TiC (Fm-3m, Z = 4) by measurement -> volume of the conventional unit cell 80.62 Å³
BaLaCuTe3 (Pnma, Z = 4, diffraction) by measurement -> volume of the conventional unit cell 782.5 Å³